When tetragonal Co₂Ni₃ (I4/mmm) is calculated with SevenNet-l3i5 (machine-learned potential), the isotropic shear modulus μ (Hill approximation) is 107.9 GPa, the E_VRH is 277.8 GPa, the stiffness matrix element C11 is 407.6 GPa, the stiffness matrix element C12 is 82.06 GPa, the stiffness matrix element C13 is 167.3 GPa and the stiffness matrix element C33 is 310.5 GPa. In experiments on Co0.4Ni0.6 (alloy, Fm-3m), the Young's modulus is 199.07 GPa (film, electrodeposited).
When orthorhombic AgF₂ (Immm) (+4.5% biaxial strain in the (010) plane) is calculated with r²SCAN+D3(BJ) (remark: doubtful), the cell parameter along the b axis is 4.143 Å.
We ran r²SCAN on LaNi3In6 (Pmmn) and found that its elastic stiffness C11 is 150 GPa, its elastic stiffness C12 is 67.4 GPa, its elastic stiffness C13 is 50.5 GPa, its elastic stiffness C22 is 144 GPa, its elastic stiffness C23 is 56.2 GPa and its elastic stiffness C33 is 128 GPa.
We ran HSE06 + spin-orbit coupling on holes in Bi2B8O15 (P-1) and found that its Seebeck coefficient (1e+18 cm⁻³ doping, 600 K) is 615 uV/K, its Seebeck coefficient (1e+19 cm⁻³ doping, 600 K) is 417 uV/K, its Seebeck coefficient (1e+20 cm⁻³ doping, 600 K) is 221 uV/K and its Seebeck coefficient (1e+21 cm⁻³ doping, 600 K) is 64 uV/K.
When cubic MnS₂ (Fd3̄m) is calculated with r²SCAN, the number of electrons in occupied 3d states per Mn atom is 5.2, the EF-referenced center of mass of the occupied Mn 3d partial DOS is -3.75 eV, the number of electrons in occupied 3p states per S atom is 4.6 and the EF-referenced center of mass of the occupied S 3p partial DOS is -3.31 eV.
We ran r²SCAN+D3(BJ) on orthorhombic ordered Ge₁.₅Si₁.₅C₂ (Imm2) and found that its electronic density of states near the Fermi level (within about 0.2 eV) is 0.115 states/eV per atom.
When rhombohedral TiTa(PO₄)₃ (R3c) (at 300 K) is calculated with r²SCAN, the thermal-conductivity-weighted median phonon group velocity is 2.4 km/s.
We ran r²SCAN+rVV10 on the ZrSiTe/monolayer SnSe contact and found that its Wad (unrelaxed) is 0.347 J/m2, its sheet-to-surface distance is 3.364 Å, its WF of the contact is 4.897 eV and its vacuum-level shift ΔE_vac upon sheet adsorption is -0.222 eV.
We ran HSE on tetragonal Ba₄SbAsO (I4mm) and found that its calculated bandgap is 1.20 eV.
We ran r²SCAN+rVV10 on 4H SiC(10-10) on Pnnm RuP2(001) and found that its work per unit area to separate the interface into two free surfaces is 3.43 J/m2, its shortest film–substrate distance is 1.82 Å and its potential step due to the interface dipole is -0.0527 eV.
When monoclinic ZnAlNOF₆ (C2/m) is calculated with r²SCAN, the enthalpy of formation is -2.46 eV/atom.
When orthorhombic MoTaS₄ (Pmmn) is calculated with r²SCAN+D3(BJ), the mass per unit volume is 6.003 g/cm3, the average nearest-neighbor distance ⟨dNN⟩ is 2.421 Å, the unit-cell parameter a is 3.256 Å, the cell parameter along the b axis is 12.20 Å, the cell parameter along the c axis is 5.644 Å and the mean Ta-site bond distance (CN = 6) is 2.444 Å.
We ran r²SCAN+rVV10 on tetragonal Ag₂MgSnSe₄ (I4̄2m) and found that its ab-plane hole mass is 0.75 m_e and its m*h,∥c is 0.90 m_e.
When the random-alloy phase of Cu₀.₈₇₅Ni₀.₁₂₅WO₄ (P2/c) is calculated with r²SCAN+U (remark: The cell didn't keep the structure that is given, since it was strained by 6%, so its values are those of a distorted form), the cell volume per atom is 11.0 Å^3/atom.
We ran r²SCAN+rVV10 on triclinic Na₂B₂O₄(OH)₄·6H₂O (P1̄) and found that its K0 is 33 GPa.
We ran r²SCAN on orthorhombic BaSiN₂ (Cmce) and found that its cell volume per atom is 15.2 Å^3/atom. As measured, it has a volume of 15.09 Å³/atom (150 K, diffraction).
We ran r²SCAN+U, scaled to measurement on MgSO3 (R-3) and found that its photoluminescence (PL) emission energy of divalent manganese from r2SCAN with a Hubbard U correction is 1.88 eV.
We ran r²SCAN+rVV10 on the Au(110)/monolayer α-In₂Se₃ (octahedral In down) contact and found that its Wad (unrelaxed) is 0.914 J/m2, its sheet-to-surface distance is 2.32 Å, its WF of the contact is 5.01 eV and its vacuum-level shift ΔE_vac upon sheet adsorption is -1.13 eV.
We ran r²SCAN+rVV10 on orthorhombic C₆H₁₂BNO₆ (C222₁) and found that its main component Vzz of the EFG tensor at B is -0.98 ×10²¹ V/m², its ηQ(B) is 0.33, its B quadrupolar coupling magnitude is 0.966 MHz, its position of the highest-frequency peak in the boron NQR spectrum is 0.492 MHz, its main component Vzz of the EFG tensor at N is 0.16 ×10²¹ V/m² and its ηQ(N) is 1.
We ran r²SCAN on tetragonal LaYGa₆ (P4/mmm) and found that its enthalpy of formation is -0.50 eV/atom.
We ran r²SCAN on Gd4O5 (Iba2) and found that its cell volume per atom is 17.8 Å^3/atom.
When cubic Zr₃SnO₈ (P4̄3m) is calculated with r²SCAN+rVV10, the calculated direct band gap is 4.69 eV.
When double perovskite Sr₂FeIrO₆ (P2₁/c) is calculated with r²SCAN+U, the μ_0M_s is 0.67 T and the spin polarization at the Fermi level is -100 %.
When CuInGeS4 (I-4) is calculated with r²SCAN (remark: signs depend on the cell's orientation), the d31 (SHG) is 41.0 pm/V and the d14 (SHG) is 20.5 pm/V.
When α-GaGeTe is calculated with r²SCAN+rVV10, the elastic stiffness C11 is 98.4 GPa, the elastic stiffness C12 is 25.3 GPa, the elastic stiffness C13 is 10.6 GPa, the elastic stiffness C33 is 40.4 GPa, the elastic stiffness C44 is 13.5 GPa and the elastic stiffness C14 is -1.4 GPa.
When the Sb vacancy (V_Sb) in double perovskite Sr₂YSbO₆ is calculated with r²SCAN with HSE06 band edges (remark: further charges may be stable), the transition level (-/4-) above Ev is 2.49 eV, the transition level (-/4-) below Ec is 3.28 eV, the transition level (4-/5-) above Ev is 2.76 eV and the transition level (4-/5-) below Ec is 3.01 eV.
We ran r²SCAN on cubic Mn₂TiSn (Fm3̄m) and found that its electronic DOS at the Fermi energy is 0.64 per eV per atom.
When monoclinic AlV₃O₆F₂ (C2/m) is calculated with r²SCAN+U, the shear modulus is 70 GPa and the Young's modulus E is 181 GPa.
When tetragonal Pd₁₂CuZn₃ (P4/mmm) is calculated with r²SCAN, the unscreened plasma frequency is 5.40 eV, the √⟨v_F²⟩ is 3.92 ×10⁵ m/s, the ρλ is 8.12 ×10⁻¹⁶ Ω m², the smallest principal plasma frequency is 5.24 eV, the maximum plasma frequency is 5.48 eV and the resistivity scaling figure of merit ρλ for the best axis is 7.97 ×10⁻¹⁶ Ω m².
When orthorhombic Hf₅Zr₅Sb₆ (Amm2) is calculated with r²SCAN, the magnitude of the Zr spin magnetic moment with spin-orbit coupling is 0.20 μ_B and the total spin magnetization with SOC is 2.02 μB per formula unit.
We ran rVV10 on monoclinic Au₂H₂SeS (Cm) and found that its highest zone-center phonon frequency of the computed cell is 2412 1/cm.
We ran r²SCAN+U on tetragonal FrBa₂Cr₂F₁₁ (I4/mmm) and found that its calculated bandgap is 4.11 eV.